{"formula": "ZrCoSi", "sg": "Pnma", "case": "biaxial ε_∥ = +1.5%, (100) plane", "xc": "hybrid DFT (HSE06)", "volume per atom [A^3/atom]": 14.8}
{"formula": "tetragonal La-4310", "xc": "r²SCAN+U", "modulus of rigidity [GPa]": 92.3, "tensile modulus [GPa]": 236, "Poisson's coefficient ν": 0.28, "mass density [g/cm^3]": 7.17, "bulk modulus −V(∂P/∂V) [GPa]": 178, "universal anisotropy factor A_U": 0.08, "experimental value": "La4Ni3O10 (Fmmm): density = 7.16 g/cm³ (powder, 298 K, from literature cell parameters, X-ray density); La4Ni3O10 (monoclinic trilayer Ruddlesden-Popper, P21/c): bulk modulus = 188 GPa (powder, 300 K, high-pressure synchrotron XRD)"}
{"formula": "Y2NiIr", "sg": "Fm-3m", "xc": "DFT (r2SCAN)", "volume-specific absorption cross-section σ_abs/V of a small sphere in H₂O (400–700 nm) [μm²/μm³]": 21, "volume-specific absorption cross-section σ_abs/V of a small sphere in H₂O (700–1350 nm) [μm²/μm³]": 7.1}
{"formula": "(0001)-oriented Zr6ON surface", "sg": "R32", "case": "terminated by 3 Zr over N, 3 Zr and N", "xc": "DFT (r2SCAN)", "workfunction [eV]": 4.27}